Simulation summary

Within DFT (r2SCAN), BaSrHfZrO6 (space group P21) is found to have a refractive indices for light polarised (at θ = 1° from z and φ = 0° from x) of 2.067, a refractive indices for light polarised (along b) of 2.068 and a refractive indices for light polarised (at θ = 89° from z and φ = 180° from x) of 2.080. Within DFT (r2SCAN), Ag2CdSiTe3S (space group Cm, No. 8) is found to have a refractive indices for light polarised (at θ = 72° from z and φ = 180° from x) of 2.800, a refractive indices for light polarised (along b) of 2.945 and a refractive indices for light polarised (at θ = 18° from z and φ = 0° from x) of 2.950. Al5As3S3 (space group Pmm2, No. 25) was studied in DFT (r2SCAN), where its refractive indices for light polarised (along a) equals 2.496, its refractive indices for light polarised (along b) equals 2.410 and its refractive indices for light polarised (along c) equals 2.471. Within DFT (r2SCAN), ordered Sr0.5Ca0.5HfO3 (space group Imm2, No. 44) is found to have a refractive indices for light polarised (along a) of 2.015, a refractive indices for light polarised (along b) of 2.018 and a refractive indices for light polarised (along c) of 2.025. Within DFT (r2SCAN), Hf3O3N2 (space group Cm, No. 8) is found to have a refractive indices for light polarised (at θ = 86° from z and φ = 180° from x) of 2.131, a refractive indices for light polarised (at θ = 4° from z and φ = 0° from x) of 2.248 and a refractive indices for light polarised (along b) of 2.351. AgAlSiTe4 (space group I-4, No. 82) was studied in r²SCAN and r²SCAN+rVV10, where its refractive indices for light polarised (across c) equals 2.947 and its refractive indices for light polarised (along c) equals 2.949. Within DFT (r2SCAN), zirconium tungsten molybdate (space group P3m1, No. 156) is found to have a refractive indices for light polarised (across c) of 1.998 and a refractive indices for light polarised (along c) of 1.850. ordered Sr0.25Ca0.75SnO3 (space group Pm, No. 6) was studied in DFT (r2SCAN), where its refractive indices for light polarised (along b) equals 1.983, its refractive indices for light polarised (at θ = 70° from z and φ = 0° from x) equals 1.990 and its refractive indices for light polarised (at θ = 20° from z and φ = 180° from x) equals 1.993. Within r²SCAN and r²SCAN+rVV10, ordered WSe0.5S1.5 (space group Pm, No. 6) is found to have a refractive indices for light polarised (at θ = 0° from z and φ = 0° from x) of 2.388, a refractive indices for light polarised (along a) of 3.688 and a refractive indices for light polarised (along b) of 3.691. Ca4BiAsO (space group I4mm, No. 107) was studied in DFT (r2SCAN), where its refractive indices for light polarised (across c) equals 2.803 and its refractive indices for light polarised (along c) equals 2.711. Within DFT (r2SCAN), GaAl2N3 (space group Cc, No. 9) is found to have a refractive indices for light polarised (along b) of 2.146. As measured, GaAl2N3 (alloy, P63mc) has a refractive index of 2.174 (film, in the basal plane, prism coupling at 632.8 nm). Within DFT (r2SCAN), potassium tetracyanocuprate(I) (space group R3c, No. 161) is found to have a refractive indices for light polarised (across c) of 1.580 and a refractive indices for light polarised (along c) of 1.571. In experiments on K3Cu(CN)4 (R3c), the refractive index is 1.5215 (at 589 nm, in the basal plane) and the refractive index is 1.519 (at 589 nm, along c). Within DFT (r2SCAN), ordered MoSe0.5S1.5 (space group P-6m2, No. 187) is found to have a refractive indices for light polarised (across c) of 3.893 and a refractive indices for light polarised (along c) of 2.463. Within DFT (r2SCAN), HgBeS2 (space group Pna21) is found to have a refractive indices for light polarised (along a) of 2.480, a refractive indices for light polarised (along b) of 2.606 and a refractive indices for light polarised (along c) of 2.592. Within DFT (r2SCAN), CuAlTeSe (space group Cc, No. 9) is found to have a refractive indices for light polarised (at θ = 51° from z and φ = 0° from x) of 2.796, a refractive indices for light polarised (along b) of 2.807 and a refractive indices for light polarised (at θ = 39° from z and φ = 180° from x) of 2.815. C6H4MoN6O8Zn2 (space group I-42m, No. 121) was studied in DFT (r2SCAN), where its refractive indices for light polarised (across c) equals 1.525 and its refractive indices for light polarised (along c) equals 1.602. Within DFT (r2SCAN), Ba2MgP2 (space group Cmc21) is found to have a refractive indices for light polarised (along a) of 2.761, a refractive indices for light polarised (along b) of 2.685 and a refractive indices for light polarised (along c) of 2.798. Within DFT (r2SCAN), ordered In0.5Ga1.5O3 (space group Cm, No. 8) is found to have a refractive indices for light polarised (at θ = 42° from z and φ = 180° from x) of 1.939, a refractive indices for light polarised (along b) of 1.978 and a refractive indices for light polarised (at θ = 48° from z and φ = 0° from x) of 1.994. Within DFT (r2SCAN), strontium gallate (space group P21, No. 4) is found to have a refractive indices for light polarised (at θ = 9° from z and φ = 180° from x) of 1.764, a refractive indices for light polarised (along b) of 1.784 and a refractive indices for light polarised (at θ = 81° from z and φ = 0° from x) of 1.791. Within r²SCAN and r²SCAN+rVV10, ordered Mg0.5Zn0.5Te (space group R3m, No. 160) is found to have a refractive indices for light polarised (across c) of 2.533 and a refractive indices for light polarised (along c) of 2.480.